Calculated properties

r2SCAN predicts that Gd2Fe3Si5 (P4/mnc) has a highest spin moment in any atom-centred sphere of 7.05 μ_B and an energy by which the best altermagnetic configuration is favored over the best non-altermagnetic one of -1.4 meV per magnetic atom.
r2SCAN+U gives Na$_2$Co(PO$_4$)F (Pbcn) a highest spin moment in any atom-centred sphere of 2.63 μ_B and an energy by which the best altermagnetic configuration is favored over the best non-altermagnetic one of -0.2 meV per magnetic atom.
r2SCAN+U gives TlMnF3 (Pm-3m) a highest spin moment in any atom-centred sphere of 4.26 μ_B. In the lab, it shows an ordered moment of 4.9 μB (for Mn, neutron powder diffraction).
r2SCAN predicts that Ta$_2$Mn$_3$Fe (P6$_3$/mmc) has a highest spin moment in any atom-centred sphere of 2.25 μ_B and an energy by which the best altermagnetic configuration is favored over the best non-altermagnetic one of -64 meV per magnetic atom.
r2SCAN predicts that Ti$_5$Nb$_2$Pt (I4/mmm) has a highest spin moment in any atom-centred sphere of 0.94 μ_B.
r2SCAN+rVV10 gives CuPSe$_3$ (R-3) a highest spin moment in any atom-centred sphere of 0.24 μ_B.
r2SCAN predicts that Ba$_3$IrO$_6$ (P4/mnc) has a highest spin moment in any atom-centred sphere of 1.18 μ_B and an energy by which the best altermagnetic configuration is favored over the best non-altermagnetic one of -1.3 meV per magnetic atom.
r2SCAN+U gives U2(C2O4)F6·2H2O (C2/c) a highest spin moment in any atom-centred sphere of 1.70 μ_B and an energy by which the best altermagnetic configuration is favored over the best non-altermagnetic one of -0.6 meV per magnetic atom.